When CaY₅Zn₄ [P4/mmm] is calculated with r²SCAN, the mean Ca Bader volume is 20.0 Å3, the mean Y Bader volume is 23.7 Å3 and the mean Zn Bader volume is 29.4 Å3.

We ran HSE on p-type carriers in TlDyS₂ [R3̄m] and found that its Seebeck coefficient (1e+18 cm⁻³ doping, 600 K) is 457 μV K⁻¹, its Seebeck coefficient (1e+19 cm⁻³ doping, 600 K) is 264 μV K⁻¹ and its Seebeck coefficient (1e+20 cm⁻³ doping, 600 K) is 102 μV K⁻¹.

We ran r²SCAN on Dy₃Ir₄Ge₁₃ [Pm3̄n] and found that its formation energy from the elements is -0.5 eV per atom.

We ran r2SCAN+U+rVV10 on FeSb(PO₄)₂ [P2₁/m] and found that its mean Fe Bader volume is 8.6 Å3, its mean Sb Bader volume is 17.1 Å3, its mean P Bader volume is 2.8 Å3 and its mean O Bader volume is 14.8 Å3.

When chalcopyrite copper gallium sulfide is calculated with r2SCAN + spin-orbit coupling, the undoped conductivity σ divided by scattering time τ at 900 K is 0.0028 ×10¹⁸ per Ω m s.

When P-site Si (Si_{P}) in BaGe₂P₂ [P4₂mc] is calculated with HSE, the (1−/0) level relative to the valence band maximum is 0.56 eV and the (1−/0) level's depth below the conduction band minimum is 0.69 eV.

We ran SOGGA on La3AuN3 [P4/mmm] and found that its volume is 18 Å3/atom.

As measured, unstrained SrSiO3 (C2/c) has a volume of 14.87 Å³/atom (293 K, diffraction). We ran TM on cubic perovskite strontium metasilicate (uniaxial strain ε = +3% along [110]) and found that its volume is 10 Å3/atom.

We ran HSE on Al-site Ga (Ga_{Al}) (site 4 of 5) in Pt₃NiAl₅ [P3m1] (1 out of 20) and found that its mean density of states in a window of roughly ±0.4 eV centred on EF is 0.386 states/eV per atom.

We ran r2SCAN with HSE06 band edges on N on Sb's site in Ti2Pd2AlSb [I-42d] (remark: further charges may be stable) and found that its unpaired electron count at charge 0 is 0.00 and its unpaired electron count at charge -1 is 1.

We ran r²SCAN on CaAu₂Si [Cmcm] and found that its unscreened Drude ħω_p is 3.84 eV, its minimum principal-axis bare plasma energy ħω_p,min is 3.61 eV, its lowest plasmon frequency is 12.70 eV, its solar-weighted absorptance of an optically thick sample is 46 %, its VLT (10 nm film) is 31 % and its spectral width of the indefinite-permittivity range is 0.00 eV.

We ran HSE on Ru2PtNi [Cmmm] and found that its volume is 13 Å3/atom.

We ran r2SCAN+rVV10 on amorphous Al₀.₅₄Hf₀.₄₆O₁.₃₂N₀.₂₇ (remark: a learned potential made the glass; this method failed its lab check; its conductivities tend to be low) and found that its Allen-Feldman thermal conductivity at 300 K is 0.856 W m-1 K-1 and its coefficient of thermal diffusivity at 300 K is 0.349 mm²/s.

We ran WC on the neutral Al vacancy (V_{Al}) (next to 8 Al, 1 Nb and 3 Ti) in TiNbAl₆ [C2/m] (24-atom supercell, referenced to the pure elements) (remark: doubtful: it includes the strain energy of another functional's geometry) and found that its E_form is 2.8 eV.

When Rb₂Ag₂TiSe₄ [C222] is calculated with r2SCAN+D3(BJ), the ε(0) is 9.

When Sb on S's site in CaZnOS [P63mc] is calculated with r2SCAN, against HSE06's band edges, the EA − EV is 1.70 eV, the depth of the defect's deepest level from the nearer band edge is 1.70 eV, the photon energy ħω_max at the maximum of the defect emission band is 1.71 eV and the classical barrier for nonradiative carrier capture is 1.17 eV.

We ran r²SCAN on RuBiSb [P21/c] and found that its pressure coefficient of the band gap dE_g/dP is 0.9 meV/GPa, its calculated change in band gap per unit volumetric strain is -0.10 eV, its calculated slope of the minimum direct gap vs. ln(V/V0) is -0.48 eV and its B is 111 GPa.

When the (201) surface of Zr4C3O [Cmmm] is calculated with r²SCAN, the surface energy γ is 1.6 J/m2.

We ran r2SCAN shifted to the HSE06 gap on Cu₂Mg(PO₄)₂ [C2] and found that its static refractive index n(0) is 1.75, its optical dielectric constant is 3.08, its 589 nm refractive index is 1.79, its optical birefringence (λ → ∞) is 0.121, its birefringence (λ = 589 nm) is 0.148 and its Abbe number (νd) is 26.

We ran r²SCAN on C36 TaZn₂ and found that its colour parameter L* is 76, its color coordinate a* is 1, its CIE b* is 5 and its CIELAB chroma C* is 5.

When C₇H₈MnN₄O₃ [P1̄] is calculated with r2SCAN+rVV10, the distance to the convex hull is 212 meV atom⁻¹, the E_coh is 4.88 eV per atom and the crystal density is 1.95 g/cm^3.

We ran r²SCAN on MgPd3 [I4/mmm] and found that its minimum Mg–Pd interatomic distance is 2.77 angstrom and its minimum Pd–Pd interatomic distance is 2.77 angstrom.

When AgTe₂S [Cm] is calculated with r2SCAN+rVV10, the formation energy from the elements is 0.0 eV per atom.

When the (0001) surface of NiAs-type PtBi [P63/mmc] (ending in Bi over Pt) is calculated with r²SCAN, the E_vac − EF is 4.1 eV.

When K₂AgSnCl₈ [P1̄] is calculated with r2SCAN+rVV10, the EFG Vzz (K) is 0.96 ×10²¹ V/m², the electric field gradient asymmetry η at the potassium nucleus is 0.48, the magnitude of e²qQ/h at the K site is 1.39 MHz, the max. NQR freq. (K) is 0.723 MHz, the EFG Vzz (Ag) is 3.90 ×10²¹ V/m² and the electric field gradient asymmetry η at the silver nucleus is 0.59.

When Ti₃MoSiB₇ [Cmcm] is calculated with r²SCAN, the modulus of rigidity is 240 GPa and the Young's modulus is 552 GPa.

We ran r2SCAN+rVV10 on Hg2ReBr8 [C2/m] and found that its volume is 30 Å3/atom.

We ran GGA-PBEsol on BaTiV₂O₈ [P3̄m1] and found that its electron effective mass m* is 1.03 mₑ.

We ran r²SCAN on MnPd₂Pt [P4/mmm] and found that its Mn-site μ_spin magnitude (incl. SOC) is 4.13 μ_B.

We ran r²SCAN on Ca₂PdGa₆ [C2/m] and found that its unscreened Drude ħω_p is 4.83 eV, its minimum principal-axis bare plasma energy ħω_p,min is 4.53 eV, its lowest plasmon frequency is 13.41 eV, its localized surface plasmon resonance quality factor −ε1/ε2 at 633 nm is 0.29, its solar-weighted absorptance of an optically thick sample is 34 % and its VLT (10 nm film) is 18 %.

We ran r²SCAN on Mg4Se3Te [R3m] and found that its formation energy from the elements is -1.3 eV per atom.

We ran r²SCAN on Na₂MnRh₂Se₆ [C2/m] and found that its average QTAIM charge of Na is 0.86 e, its average QTAIM charge of Mn is 1.18 e, its average QTAIM charge of Rh is 0.39 e and its average QTAIM charge of Se is -0.61 e.